Simulation summary

We ran r2SCAN+rVV10 on the face-centered cubic Ac (100)/cubic InAs (100) interface and found that its shortest distance across the interface is 3.06 Å.

We ran r2SCANh on spinel ZnCo2O4 (geometry: r2SCAN+U) and found that its calculated band-gap energy is 3.1 eV. As measured, ZnCo2O4 (Fd-3m) has a band gap of 1.3 eV (film, x-ray photoemission and absorption with optical spectroscopy).

We ran r2SCAN with HSE06's shift on Se-As glass (41 at.% As, balance Se) (remark: a learned potential made the glass) and found that its refractive index n at λ = 1550 nm is 2.903.

We ran HSE06+D3 on Nb2W2O11 (niobium tungsten oxide) (No. 166) and found that its volume per atom is 16 A^3/atom.

When n-type conduction in K2NiF4-type Ca2SiO4 is calculated with r2SCAN + spin-orbit coupling, the Seebeck coefficient α for a doping density of 1e+18/cm³ at 300 K is -434 μV K⁻¹, the Seebeck coefficient α for a doping density of 1e+19/cm³ at 300 K is -241 μV K⁻¹ and the Seebeck coefficient α for a doping density of 1e+20/cm³ at 300 K is -85 μV K⁻¹.

When rhombohedral LaGaO3 (R-3c) is calculated with r2SCAN, the volume per atom is 12 A^3/atom. Measurements on it find a volume of 11.91 Å³/atom (diffraction).

We ran r2SCAN+rVV10 on Cu1 K1 S2 Se1 Th1 (No. 63) and found that its volume per atom is 26 A^3/atom.

When Al1 Cl1 Cu6 O8 (No. 166) is calculated with r2SCAN, the g(EF) is 0.098 per eV per atom.

When cubic Ge (111) covered by emplectite BiCuS2 (100), coincidence cell 2 is calculated with r2SCAN+rVV10 with HSE06 band edges, the band offset VBM(film) − VBM(substrate) is -0.851 eV and the band offset CBM(film) − CBM(substrate) is -0.320 eV.

When Te-Si-Ge glass (34 at.% Si and 26 at.% Ge, balance Te) is calculated with r2SCAN+rVV10 (remark: a learned potential made the glass), the ρ is 4.556 g/cm³, the modulus of elasticity in tension is 38.046 GPa, the mean number of nearest neighbours is 3.203, the avg. bond length is 2.520 Å and the formation energy E_f is 0.101 eV atom⁻¹.

We ran r2SCAN+U+rVV10 on LiIn2CrBr6 (lithium indium chromium bromide) (No. 14) and found that its Cr local moment is 2.89 μB.

When Rb3Sr2UO6 (rubidium strontium uranium oxide) (No. 12) (300 K) is calculated with r2SCAN+U, the median mean free path Λ of thermal energy carriers is 17 nm, the median velocity of the phonons responsible for heat conduction is 2.2 km s⁻¹ and the median τ of heat-carrying phonons is 8.4 ps.

When B2 MgAu (No. 221) is calculated with r2SCAN, the elastic shear modulus is 33.5 GPa, the modulus of elasticity in tension is 89.7 GPa, the lateral contraction ratio ν is 0.34, the mass density is 10.5 g/cm³, the bulk modulus B is 92.5 GPa and the universal anisotropic index is 2.5.

We ran PET-MAD-S 1.6 (machine-learned potential) on MgAuGaSe3 (magnesium gold gallium selenide) (No. 8) and found that its minimum optical phonon frequency ω_min at the Γ point (imaginary modes negative) is 24.77 1/cm.

We ran r2SCAN+U on BaMn2V2O8 (barium manganese vanadium oxide) (No. 142) and found that its √⟨u²⟩ per Cartesian component for Ba at 0 K is 0.040 Å, its √⟨u²⟩ per Cartesian component for Mn at 0 K is 0.044 Å, its √⟨u²⟩ per Cartesian component for V at 0 K is 0.039 Å and its √⟨u²⟩ per Cartesian component for O at 0 K is 0.061 Å.

We ran r2SCAN+rVV10 on Pm-3m TiIr3(100) on Fm-3m MgO(100) and found that its shortest distance across the interface is 2.35 Å and its dipole-induced potential shift at the interface is 1.74 eV.

We ran GW (G0W0 from PBEsol) on Ge1 O4 Si1 (No. 65) and found that its calculated band-gap energy is 5.6 eV.

When intermetallic ZrTi2Sn (No. 63) is calculated with r2SCAN, the average net Bader charge per Zr atom is 1.23 e and the average net Bader charge per Sn atom is -1.92 e.

When C12H12GdNaO12 (No. 20) is calculated with r2SCAN+rVV10, the Curie-Weiss temperature θCW is -0.37 K.

When CaCrGe3 (calcium chromium germanide) (No. 194) is calculated with r2SCAN, the fraction of incident sunlight absorbed by an opaque specimen is 47 %, the luminous transmittance of a 10 nm thick film is 15 %, the width of the energy range where the principal components of Re ε differ in sign is 0.00 eV and the mean interband ε″ (800–2500 nm) is 13.

When Ti3TaRh2 (P4/mmm) is calculated with r2SCAN, the average atomic basin volume of titanium from Bader analysis is 10.2 Å^3, the average atomic basin volume of tantalum from Bader analysis is 21.8 Å^3 and the average atomic basin volume of rhodium from Bader analysis is 20.5 Å^3.

We ran r2SCAN on NH4CmP4O12 (No. 15) and found that its magnitude of the Cm spin magnetic moment with spin-orbit coupling is 6.34 μB and its total spin moment (SOC included) is 6.84 μB per formula unit.

When the (010) surface plane of Ag2CrGaF8 (silver chromium gallium fluoride) (No. 65) (11.4-Å-thick slab) is calculated with r2SCAN, the magnetic moment per atom is 0.2 μB per atom.

We ran r2SCAN on NaCuSe (sodium copper selenide) (No. 129) and found that its m*_DOS (electrons) is 0.13 m_e, its effective DOS Nc (T = 300 K) is 1.1e+18 cm⁻³, its gap to the next-higher conduction band is 2.20 eV, its mh* is 0.75 m_e, its m*_DOS,h is 2.2 m_e and its effective density of states in the valence band at 300 K is 8.4e+19 cm⁻³.

When intermetallic Ta2CuZn (No. 99) is calculated with r2SCAN, the electronic density of states N(EF) with SO coupling is 0.62 per eV per atom and the atomisation energy per atom including spin-orbit effects is 5.11 eV atom⁻¹.

We ran r2SCAN on the neutral V(La) defect in intermetallic LaAgAl (No. 62) (La-rich growth conditions) and found that its defect formation energy (no ionic relaxation) is 2.95 eV and its change in total magnetic moment is 0.0 μB.

We ran r2SCAN on intermetallic La2Mg6In3 (No. 189) and found that its nearest-neighbour Mg–In distance is 2.83 Å and its nearest-neighbour La–In distance is 3.52 Å.

When MgRh2NiC (magnesium rhodium nickel carbide) (No. 123) is calculated with HISS, the minimum optical phonon frequency ω_min at the Γ point (imaginary modes negative) is 131.3 1/cm.

When AgBi3O6 (P21/c) is calculated with HSE06, the calculated band-gap energy is 2.2 eV.

We ran r2SCAN on intermetallic Sr2Ag5Ga4 (No. 69) and found that its interband part of Im ε(ω) at a photon energy of 3 eV is 7.9 and its interband part of Im ε(ω) at a photon energy of 5 eV is 4.1.

We ran r2SCAN on Sc3TaO7 (Cmcm) and found that its elastic shear modulus is 99.5 GPa, its modulus of elasticity in tension is 254 GPa, its lateral contraction ratio ν is 0.27, its mass density is 5.64 g/cm³, its bulk modulus B is 187 GPa and its universal anisotropic index is 0.24.

We ran r2SCAN on Hf4ZnAlC2 (hafnium zinc aluminum carbide) (No. 187) and found that its wavelength at the reflectance minimum is 490 nm and its R_min at the reflectivity dip is 37 %.